cubic double perovskite Ba2MgReO6: theory against experiment

Lattice constant a: calculated: PBE 8.15 Å; PBEsol 8.043 Å | experiment: 8.095 Å (double perovskite); 8.08 Å (295 K); 8.085 Å (295 K, powder X-ray diffraction)
Net moment: calculated: PBE 0.096 μB/atom; PBEsol 0.058 μB/atom; r2SCAN 0.1 μB/atom | experiment: 0.0307 μB (saturation moment per atom, 2 K, magnetometry at 7 T along the easy [110] axis)
Curie-Weiss temperature: calculated: r2SCAN 323 K | experiment: -14 K
Volume: calculated: PET-OMat-S (machine-learned potential) 13.68 Å³/atom; PBEsol 13.01 Å³/atom; PBE 13.51 Å³/atom; r2SCAN 13.21 Å³/atom | experiment: 13.21 Å³/atom (diffraction)